Calculated properties

[r²SCAN+rVV10] VN(100) on a CaS(100) substrate (remark: this method failed a lab check: work of separation): work of separation = 0.574 J m⁻²
[PBEsol] monoclinic Sn3Pb4S4Se3 (Cm), arsenic on the sulfur site (site 3 of 4), 1 in every 12 substituted: calculated ε(lowest unoccupied) − ε(highest occupied) = 0.000 eV
[HSE06] 4H-silicon carbide, defect pair of chlorine on the carbon site and phosphorus on the silicon site: Eb for Cl_C⁺² + P_Si⁺¹ → (Cl_C–P_Si)⁺³ (> 0 is attractive) = -0.34 eV, Eb for Cl_C⁺¹ + P_Si⁺¹ → (Cl_C–P_Si)⁺² (> 0 is attractive) = 1.06 eV, Eb for Cl_C⁰ + P_Si⁺¹ → (Cl_C–P_Si)⁺¹ (> 0 is attractive) = 1.29 eV, Eb for Cl_C⁻¹ + P_Si⁺¹ → (Cl_C–P_Si)⁰ (> 0 is attractive) = 1.55 eV, Eb for Cl_C⁻¹ + P_Si⁺¹ + e⁻ → (Cl_C–P_Si)⁻¹ (> 0 is attractive) = 1.57 eV
[LDA] tetragonal strontium plumbate (SrPbO3) (I4/mcm): volume per atom = 14.6 Å3/atom [experiment: SrPbO3 (Pnma): volume 14.54 Å³/atom (diffraction)]
[r²SCAN+U] monoclinic nickel aluminum oxide (NiAl2O4) (Cm): average Ni Bader charge = 1.30 e, average Al Bader charge = 2.58 e, average O Bader charge = -1.62 e
[r²SCAN+rVV10] monoclinic ZrNi2Te3 (P21/m): C11 = 36.5 GPa, C12 = 20.1 GPa, C13 = 22.1 GPa, C22 = 91.1 GPa, C23 = 26.3 GPa, C33 = 76.0 GPa
[r2SCAN] rhombohedral GaPtCaBa (R3m): phonon contribution to the basal-plane electrical resistivity at 300 K = 49.83 μΩ cm, c-axis electron-phonon resistivity at 300 K = 96.66 μΩ cm, total EPC strength λ = 0.567, electron mean free path at 300 K = 3.406 nm
[PET-MAD-S 1.6 (machine-learned potential)] Sn2Ge3STe4 (Cm): bulk modulus B0 = 24 GPa
[HSE06] BaY1.5La0.5PdO5 (P4/mbm), random alloy: calculated Eg (with SOC) = 3.95 eV, calculated minimum vertical gap between the valence and conduction bands = 4.19 eV, calculated band gap bowing parameter = 0.19 eV
[HSE06+SOC] β-rubidium oxalate, free carriers (electrons): Seebeck coefficient S at T = 300 K and doping concentration 1e+18 cm⁻³ = -539 uV/K, Seebeck coefficient S at T = 300 K and doping concentration 1e+19 cm⁻³ = -342 uV/K, Seebeck coefficient S at T = 300 K and doping concentration 1e+20 cm⁻³ = -160 uV/K, Seebeck coefficient S at T = 300 K and doping concentration 1e+21 cm⁻³ = -49 uV/K
[HSE06] cubic PuFeK2O6 (Fm-3m): largest magnitude of the magnetisation integrated over one Fe-centred atomic sphere = 3.98 μB, largest magnitude of the magnetisation integrated over one Pu-centred atomic sphere = 1.66 μB
[HSE06] MgAg2GeSe4 (I-4), -0.8% uniaxial strain along [100]: lowest zone-center optical phonon frequency (negative if imaginary) = 27.09 1/cm
[PBEsol] monoclinic Nb2TiC2 (C2/c): density of states within about 0.2 eV of the Fermi energy = 0.594 states/eV per atom, G_Hill = 107.7 GPa, aggregate Young's modulus Y (VRH) = 277.0 GPa, isotropic Poisson ratio (VRH) = 0.285, aggregate compressional wave velocity VP = 7.264 km/s, polycrystalline shear wave velocity = 3.981 km/s
[r2SCAN] monoclinic Zr2Hf2C3 (C2/m): λe-ph = 0.33, Σλ_ν/λ for the three lowest phonon branches (ν = 1–3) = 15 %, SC transition temperature (Tc) = 0.00 K, superconducting Tc from anisotropic theory = 0.12 K, Sommerfeld constant γ including the electron-phonon factor (1 + λ) = 7.1 mJ/(K² mol of formula units), spin-summed density of states at the Fermi energy = 0.32 per eV per atom
[HSE06] orthorhombic In3AsS2 (Immm): calculated band-gap energy = 0.00 eV
[r²SCAN+rVV10] Cu3TaTe2Se2 (Cmm2), at 300 K: median free path of the heat carriers = 87 nm, v_median of heat-carrying phonons = 1.8 km/s, median relaxation time τ of the heat carriers = 49 ps
[a dielectric-dependent hybrid+SOC] β-In0.5Ga1.5O3/β-Al0.25In0.5Ga1.25O3 on β-Al0.25In0.5Ga1.25O3(−201): conduction band lineup (β-Al0.25In0.5Ga1.25O3 measured from β-In0.5Ga1.5O3) = 0.142 eV, calculated band gap Eg of β-In0.5Ga1.5O3 = 4.463 eV, calculated band gap Eg of β-Al0.25In0.5Ga1.25O3 = 4.548 eV
[r²SCAN+SOC] cubic SnRuCoTi (F-43m): orbital moment per Co atom (M ∥ c) = 0.044 μB, μ_orb of Co (spins ∥ a) = 0.043 μB
[r2SCAN] tetragonal Ni9MnSi2 (P4/mmm): optical absorption per unit volume of a small spherical particle in water between 400 and 700 nm = 15 μm²/μm³, optical absorption per unit volume of a small spherical particle in water between 700 and 1350 nm = 3.5 μm²/μm³
[r²SCAN+rVV10] hexagonal NH4Ni(HCO2)3 (P63): volume per atom = 10.2 Å3/atom
[r²SCAN+rVV10] monoclinic In8Cs7Sb8As3Te (P21): volume per atom = 38.0 Å3/atom
[r²SCAN+rVV10 shifted to the HSE06 gap] orthorhombic C5H5BF4KNO (Pbcm): static index of refraction (electronic only) = 1.59, high-frequency relative permittivity = 2.51, n at 589 nm = 1.61, Δn (long-wavelength limit) = 0.222, birefringence (λ = 589 nm) = 0.246, reciprocal dispersive power = 30
[r2SCAN] tetragonal Al2Cu2Ni2ZrHf (P-4m2) (remark: metallic, and in good metals electrons carry most of the heat): B/G ratio = 2.78, longitudinal sound velocity vL = 5.32 km/s, sound velocity vT (shear mode) = 2.62 km/s, average speed of sound = 2.94 km/s, characteristic Debye temperature Θ = 361 K, theoretical minimum κL = 1.0 W/m·K
[r2SCAN] orthorhombic ordered Ba0.25Sr0.75O (Cmmm): hull distance = 26 meV/atom, cohesive energy per atom = 5.24 eV per atom, density = 5.29 g/cc